Simulation summary

Crystal; Symmetry; System; Functional; Remark; Result; expt.
rhombohedral CaMnF6; R-3; -; r2SCAN+U; -; "hole effective mass in the ab plane 7.3 mₑ; hole mass parallel to the c-axis 6.9 mₑ"; -
tetragonal Co2AgS4; I41/amd; Bi_Ag, substitution level 1/4; r2SCAN; -; average DOS within approximately ±0.4 eV of the Fermi level 0.343 states/eV per atom; -
P63/mmc Zn(0001)/Fm-3m HfO2(111) interface; -; -; r2SCAN+rVV10; this method failed a lab check: work of separation; ideal work of separation (W_sep) 0.52 J m-2; -
monoclinic MnFeAuC; P2/m; -; HSE12; -; "average DOS within approximately ±0.4 eV of the Fermi level 0.303 states/eV per atom; DOS spin polarization near EF 3.06 %; maximum site-projected spin moment 3.822 μB"; -
rhombohedral Sn8Sb3; R-3m; -; r2SCAN+rVV10; -; ρλ figure of merit along the worst transport axis 11.0 ×10⁻¹⁶ Ω m²; -
cubic Cr4GeSe8; F-43m; -; r2SCAN; -; formation energy -0.70 eV atom⁻¹; -
orthorhombic La5BiSb4; Immm; -; r2SCAN+rVV10; -; "Im ε_inter at ħω = 3 eV 11; Im ε_inter at ħω = 5 eV 10"; -
NaLiAgP; F-43m; -; PET-MAD-S 1.6 (machine-learned potential); -; volume per atom 16.4 A^3/atom; -
cubic ZnCr2Te4; Fd-3m; -; r2SCAN+rVV10; -; "C11 91.3 GPa; C12 45.2 GPa; C44 34.5 GPa"; -
tetragonal Pt2AgZn; P4/mmm; -; r2SCAN; -; calculated energy gap including spin-orbit interaction 0.00 eV; -
orthorhombic LaInO3; Pnma; -; AM05; -; volume per atom 14.0 A^3/atom; volume = 13.97 Å³/atom (295 K, diffraction)
cubic Zr2MoPd; Fm-3m; -; r2SCAN; -; K0 159 GPa; -
rutile TiO2; P42/mnm; -; r2SCAN shifted to the HSE06 gap; -; "direct absorption onset at α = 1 μm⁻¹ 3.89 eV; calculated absorption onset relative to the band gap 0.50 eV; direct absorption onset at α = 10 μm⁻¹ 4.17 eV; direct-transition absorption coefficient α(589 nm) 0.00 per μm; photovoltaic efficiency limit of a 0.5 μm film from direct optical transitions 0.3 %"; -
Fm-3m SrF2(111)/P21/m TiS3(001) interface; -; -; r2SCAN+rVV10; -; "ideal work of separation (W_sep) 0.301 J m-2; shortest nearest-neighbour distance across the interface 3.11 Å; interfacial dipole -0.0144 eV"; -
orthorhombic SrFeSbO5; Pbam; -; r2SCAN, with HSE06's ε∞; -; "ω_max(Γ) with LO–TO splitting 746 cm⁻¹; static birefringence 0.57"; -
LaYSe4; C2/m; -; HSE06; -; formation energy -1.84 eV atom⁻¹; -
Ca2SnS4; Pnma; -; r2SCAN+rVV10 and r2SCAN; -; "αh 2.04; Eb (hole polaron) 82 meV; h⁺ polaron eff. mass 1.6 mₑ; mean longitudinal optical phonon energy 39 meV"; -
trigonal InTiNbO6; P-31c; -; HSE06; -; "high-frequency dielectric constant ε∞ 4.88; refraction index 2.21; birefringence Δn 0.286; below-gap reflectance 0.142; optical polarizability 14.1 Å³ per formula unit"; -
ZnGa2Al; P4/mmm; -; r2SCAN; -; "unscreened Drude plasma energy 12.06 eV; minimum Drude plasma frequency over polarization directions 11.32 eV; energy of the lowest plasmon mode 14.19 eV; plasmonic quality factor −ε1/ε2 at 633 nm 2.0; solar absorptivity of the opaque material 9 %; visible light transmittance of a 10 nm film 7 %"; -
monoclinic Ag(VO)2(PO4)2; P21/c; -; r2SCAN+U; -; "shear modulus of elasticity 37.6 GPa; tensile modulus 98.0 GPa; Poisson's ratio σ 0.30; calculated density 3.97 g cm⁻³; bulk modulus of elasticity 80.8 GPa; universal elastic anisotropy (AU) 0.74"; -
cubic BaSrNiWO6; F-43m; -; r2SCAN+U; -; mean Ni spin magnetic moment including the spin polarization it induces 2 μB; -
Pt; Fm-3m; -; PBEsol+SOC; -; "electron-phonon coupling parameter λep 0.46; superconducting Tc 0.53 K; superconducting critical temperature Tc (anisotropic calculation) 0.66 K; superconducting transition temperature from the McMillan formula 0.60 K; Allen-Dynes superconducting critical temperature 0.61 K; superconducting energy gap 0.080 meV"; electron–phonon coupling constant = 0.6 (empirical, from tunnelling, Tc and specific heat), superconducting temperature = 0.0019 K (only powdered Pt superconducts)
monoclinic ordered Sn0.5Ge0.5S0.5Te0.5; Pm; ε_biax = -1% in the (100) plane; PBEsol; -; wavenumber of the lowest-lying optical phonon at the Brillouin zone centre (negative if imaginary) 50.97 cm⁻¹; -
monoclinic K3YBi2S6; C2/m; -; r2SCAN+rVV10 shifted to the HSE06 gap; -; "index of refraction at 589 nm for light polarized perpendicular to the ab-plane 2.54; n (E ∥ a, λ = 589 nm) 2.84; refractive index at 589 nm for light polarized along b 2.84"; -
Ca3Ge0.905Sn0.095O; Pm-3m; random-alloy phase; r2SCAN; -; "alloy formation energy relative to the end members 0.9 meV/atom; regular-solution coefficient of the mixing energy 0.052 eV per shared site; calculated density 3.38 g cm⁻³; V/V_Vegard − 1 0.0 %"; -
D022 VNi3; I4/mmm; [001] axis strained uniaxially by +1.6%; MEAM (force field); -; "energy difference ΔE with respect to the unstrained lattice 2.600 meV/atom; uniaxial tensile stress (negative in compression) 4.556 GPa"; -
monoclinic Sr3LaCr2Mo2O12; Pm; -; HSE06; -; "maximum absolute site-projected moment within Cr spheres 2.35 μB; maximum absolute site-projected moment within Mo spheres 0.98 μB"; -
tetragonal AgCuHgGeSe4; I-4; ε_biax = +1% in the (100) plane; r2SCAN; -; wavenumber of the lowest-lying optical phonon at the Brillouin zone centre (negative if imaginary) 24.92 cm⁻¹; -
C6H4BO2Br; C2/c; -; r2SCAN+rVV10; -; "shear modulus of elasticity 4.4 GPa; tensile modulus 11.7 GPa; Poisson's ratio σ 0.33; calculated density 2.06 g cm⁻³; bulk modulus of elasticity 10.7 GPa; universal elastic anisotropy (AU) 9.3"; -
trigonal LiYS2; P-3m1; -; PBEsol; -; static εr 20.5; -
o-MAX ScMo2AlC2; -; -; r2SCAN; -; "perceptual lightness L* 71; CIELAB a* (+ red, − green) 1; CIE 1976 b* coordinate 2; CIELAB chroma C* 3"; -
hexagonal ThCu2In; P63/mmc; -; r2SCAN; -; "principal component of the electric field gradient at the thorium site 8.69 ×10²¹ V/m²; (Vxx − Vyy)/Vzz at the Th site 0.00; Th NQCC (absolute value) 654 MHz; highest nuclear quadrupole resonance frequency of thorium 196 MHz; principal component of the electric field gradient at the copper site -1.28 ×10²¹ V/m²; (Vxx − Vyy)/Vzz at the Cu site 0.00"; -